(112̄0) Y₄NiRh₃BiTe₃ surface (R3m), without spin polarization by r2SCAN+rVV10 (remark: may be polar) => surface energy 1.24 J/m²
SrMgB₂O₅ (P2₁/c), oxygen vacancy, reduced coordinates (0.15, 0.62, 0.87), position 4e by HSE => transition level above valence band (+2/0) 3.44 eV, transition level below conduction band (+2/0) 3.18 eV, transition level above valence band (0/-1) 6.17 eV, transition level below conduction band (0/-1) 0.45 eV, transition level above valence band (-1/-2) 6.27 eV, transition level below conduction band (-1/-2) 0.35 eV
Rb₄SrU₃S₁₂ (Im3̄m) by r2SCAN+rVV10 => field gradient Vzz (Rb) 0.98 ×10²¹ V/m², field gradient's asymmetry (Rb) 0.00, quadrupole coupling size (Rb) 3.15 MHz, highest NQR line (Rb) 1.57 MHz, field gradient Vzz (Sr) 0.00 ×10²¹ V/m²
bromine (Br) (Cmce) by HSE06+D3 => computed band gap 2.95 eV
MgPb₂Se₃ (P3̄m1), bromine at the selenium position (site 3 of 4), 1 out of 18 by r2SCAN+rVV10 => substitution energy 0.02 eV
Co₇Al (Fm3̄m) by DFT-LDA => density of states within about 0.2 eV of the Fermi level 1.467 states/eV per atom, spin polarisation near the Fermi level -57.14 %, largest spin moment on one atom 1.378 μB
Sn₃Pt₂S₁₀ (C2/m), two-dimensional crystal, 2-layer by r2SCAN+D3(BJ) => cleavage energy 0.33 J/m²
YIrSi (Pnma), Si(2p) photoemission peak, reference: silicon, in space group 227 by r²SCAN => binding energy from the Fermi level 98.84 eV, binding energy shift 0.05 eV, initial state part of the shift 0.35 eV, screening part of the shift -0.30 eV
BaCdOSe (P6₃mc) by r2SCAN+D4 => lowest optical phonon at the zone centre (negative if imaginary) 43.40 cm⁻¹, mean electronic relative permittivity 4.950, long-wavelength refractive index (mean over directions) 2.225, birefringence (extraordinary less ordinary index) -0.217
La₂ScVS₆ (P2₁/c) by r²SCAN => rms displacement at 298 K (La, a) 0.106 Å, rms displacement at 298 K (La, b) 0.086 Å, rms displacement at 298 K (La, c) 0.099 Å, rms displacement at 298 K (Sc, a) 0.088 Å, rms displacement at 298 K (Sc, b) 0.087 Å, rms displacement at 298 K (Sc, c) 0.087 Å
delta-aluminium oxyhydroxide (Pmn2₁) by r²SCAN => bulk modulus 172 GPa [measured: bulk modulus = 152 GPa (powder, static compression)]
TiCoNiGe (F4̄3m) by r2SCAN+SOC => magnetic anisotropy constant -0.32 MJ/m³, magnetic anisotropy energy -0.099 meV per magnetic atom
RhCu₃ (I4/mmm) by RPA@PBEsol (remark: doubtful: it includes the strain energy of another functional's geometry) => formation energy 0.05 eV per atom
Ba₂Mg₃H₁₀ (C2/m), conduction electrons by r2SCAN+SOC => highest power factor over relaxation time (300 K) 6.1 ×10¹⁰ W/(m K² s), highest power factor over relaxation time (600 K) 13 ×10¹⁰ W/(m K² s), highest power factor over relaxation time (900 K) 19 ×10¹⁰ W/(m K² s)
Ca2MgO3 (P-3m1), (10-12) surface, ending in Ca2MgO3 over Ca2MgO3 by r²SCAN => empty surface states below conduction bottom 0.93 eV, tensile surface stress averaged over directions 2.5 N/m
KNa₂BiBr₆ (R3) by r2SCAN+SOC => valence spin splitting 98 meV, conduction spin splitting 71 meV